First-principles data

In experiments on S1 Zn1 (F-43m), the formation enthalpy is -206.1 kJ/mol.
Task: estimate the HSE06+D3 result for S1 Zn1 (P6₂22).
Answer: formation energy -0.81 eV per atom

Task: estimate the r²SCAN+rVV10, for the best-conducting or the mean polarisation result for In4ON3 (P-43m).
Answer: energy of the lowest plasmon for the best-conducting or the mean polarisation 1.51 eV

Task: estimate the r2SCAN result for As2 Ge2 S7 (Pna2₁).
Answer: shear modulus 6 GPa and Young's modulus 13 GPa

Q: What does r²SCAN+rVV10 give for GeSb (C2/m)?
A: The mean on site force constant (Ge) is 156 N/m and the mean on site force constant (Sb) is 120 N/m.

Q: What does r2SCAN give for LiZnPS4 (I-4)?
A: The field gradient Vzz (Li) is 0.057 ×10²¹ V/m², the field gradient's asymmetry (Li) is 0.00, the quadrupole coupling size (Li) is 0.055 MHz, the highest NQR line (Li) is 0.028 MHz, the field gradient Vzz (Zn) is 1.38 ×10²¹ V/m² and the field gradient's asymmetry (Zn) is 0.00.

Q: What does LDA give for Br2 Cl4 S1 Tl2 (I4/mmm)?
A: The shear modulus (Hill average) is 16.07 GPa, the Young's modulus (Hill average) is 42.18 GPa, the elastic constant C11 is 60.33 GPa, the elastic constant C12 is 18.84 GPa and the elastic constant C13 is 31.37 GPa.

Task: estimate the r²SCAN+U+rVV10 result for NiCo5O12 (P-1) (at 300 K).
Answer: median free path (heat carriers) 110 nm, median speed (heat carriers) 5.2 km/s and median lifetime (heat carriers) 19 ps

Q: What does r2SCAN give for Ba2 Bi1 Ga1 Pd6 (C2/m)?
A: The theoretical band gap with spin-orbit coupling is 0.00 eV.

Task: estimate the r²SCAN with HSE06 band edges result for a F vacancy defect (Vac_F) in Ba1 F2 O5 Te1 W1 (P2₁/c) (4e site at (0.42, 0.03, 0.6), most favorable growth conditions for the defect) (remark: further charges may be stable).
Answer: formation energy with Fermi level in mid gap 0.57 eV

Task: estimate the OFR2 result for Cd3 S3 Se2 Zn2 (R3m) (remark: doubtful: it includes the strain energy of another functional's geometry).
Answer: formation energy -0.71 eV per atom

Task: estimate the r²SCAN shifted to the HSE06 gap result for F7 Ir1 Yb1 (P2₁).
Answer: refractive index at 589 nm (nearly perpendicular to the ab plane) 2.43, refractive index at 589 nm (at 6° from a) 2.99 and refractive index at 589 nm (along b) 2.99

Q: What does r2SCAN give for Al3 Ge1 Ru4 (Pmmm)?
A: The phonon-limited resistivity at 300 K is 8.2 μΩ cm.

Task: estimate the r2SCAN result for Ge1 Pd1 Sc1 (Pnma).
Answer: mean Bader basin volume (Sc) 11.3 Å³, mean Bader basin volume (Pd) 20.8 Å³ and mean Bader basin volume (Ge) 19.7 Å³

Task: estimate the r²SCAN+rVV10 result for C₁₂H₇BrN₂O₂S (P1̄).
Answer: bulk over shear modulus 2.24, longitudinal sound speed 3.30 km/s, transverse sound speed 1.74 km/s, mean sound speed 1.95 km/s, Debye temperature 259 K and minimum lattice thermal conductivity 0.75 W/(m K)

Task: estimate the r2SCAN result for CaAuP (P63/mmc).
Answer: sunlight absorbed by an opaque piece 59 %, daylight through a 10 nm film 24 %, width of hyperbolic range 0.00 eV and mean interband ε2 from 800 to 2500 nm 8.4

Q: What does EAM (force field) give for Co6 Mo1 Ti1 (P6̄m2) (pressure: 16 GPa)?
A: The volume is 11.4 Å³ per atom.

Task: estimate the MS1 result for In1 Si1 Y2 (Amm2).
Answer: formation energy -0.66 eV per atom

Q: What does PBEsol+D3(BJ) give for a Sb-on-Te substitution (Sb_Te) in Cu2 K1 Na1 Te2 (P3̄m1) (substituted fraction x = 1/8) (remark: doubtful)?
A: The net spin moment of the cell is 0.252 μB and the largest spin moment on one atom is 0.025 μB.

Q: What does r²SCAN + SOC give for p-type conduction in La5 N6 Y1 (C2/m) (remark: The undoped crystal's own electrons and holes change the coefficient by 10 μV/K or more up to 10¹⁸ per cm³ at 300 K, up to 10²⁰ at 600 K and up to 10²⁰ at 900 K, and the second set's often at heavier doping and lower temperature too. Those values, of which some even have their sign reversed, hang on the gap, and on giving electrons and holes the same relaxation time. r2SCAN usually makes a gap too narrow. HSE06 gives these bands a gap of 0.74 eV)?
A: The highest power factor over relaxation time (with a coefficient of at least 100 microvolt per K, 300 K) is 23 ×10¹⁰ W/(m K² s).

Q: What does PBEsol give for the (001) surface of Cu1 O8 P2 Zn2 (P1̄) (thickness t = 12.3 Å)?
A: The surface ionization energy is 7.15 eV.

Q: What does HSE06 give for C₉H₁₈Cu₂N₇ (P1̄)?
A: The theoretical band gap is 3.56 eV.

Q: What does HSE06 give for a B-on-C substitution (B_C) in Mo₂GaC MAX phase (P6₃/mmc) (substituted fraction x = 1/8)?
A: The density of states within about 0.4 eV of the Fermi level is 0.424 states/eV per atom.

Q: What does r2SCAN give for As1 F1 Mg1 Sr1 (P4/nmm) (at 300 kelvin)?
A: The lattice thermal conductivity is 5.4 W/(m K), the isotopically pure lattice thermal conductivity is 5.5 W/(m K), the lattice thermal conductivity in 100 nm grains is 3.9 W/(m K), the lattice thermal diffusivity is 2.9 mm²/s, the isochoric heat capacity is 1.84 MJ/(m³ K) and the heat capacity weighted anharmonic linewidth percent of frequency is 1.7.

Q: What does HSE06 + SOC give for p-type conduction in Bi1 Cu1 F2 S1 (Cmcm)?
A: The Seebeck coefficient at 600 K (doping 1e+18 per cm³) is 624 μV/K, the Seebeck coefficient at 600 K (doping 1e+19 per cm³) is 428 μV/K, the Seebeck coefficient at 600 K (doping 1e+20 per cm³) is 249 μV/K and the Seebeck coefficient at 600 K (doping 1e+21 per cm³) is 141 μV/K.